{"formula": "CsCaCO3F (P-62m, 21 atoms per cell)", "source": "lab-measured", "unit-cell volume [Å³]": 340}
{"formula": "As3Pb2ClO6 (Pnma, 48 atoms per cell, diffraction)", "source": "lab-measured", "unit-cell volume [Å³]": 858}